Crystal  Space group  Theory  V/N [A^3/atom]  measured
Pb₂CoTeO₆  R3̄, no. 148  r2SCAN+U  13  Pb2CoTeO6 (Fm-3m): volume 12.82 Å³/atom (diffraction)
Pd₄Ag₂Au  C2, no. 5  EAM (force field)  16  -